Simulation summary

Compound; Symmetry; Case; Theory; Calculated band-gap energy [eV]; experimental value
W5Ta3; Cmmm, No. 65; -; SCAN+rVV10; 0.0; -
ZnHg2MgTe4; P-4m2, No. 115; -; rVV10; 0.2; -
C16H19BrFeO3; P21, No. 4; -; r2SCAN+rVV10; 3.2; -
NbAgRbBr6; P-31c, No. 163; -; r2SCAN+rVV10; 0.4; -
K4PtP2S8; P-1; -; PBEsol; 2.0; -
Li2SiF6; P-31m; -; r2SCAN; 9.8; -
VHfMo2N4; R3m, No. 160; -; r2SCAN; 0.0; -
BGSe; Pc, No. 7; -; r2SCAN; 2.1; band gap = 2.73 eV
VAlFe2; Cmmm, No. 65; -; HSE06; 0.0; -
C3A; R-3m, No. 166; -; HSE06; 4.7; -
SrTiF6; Fm-3m; (001) surface, 12.8 Å film; HISS; 7.9; -
RbCr2SnO8; C2/m; -; HSE06; 0.0; -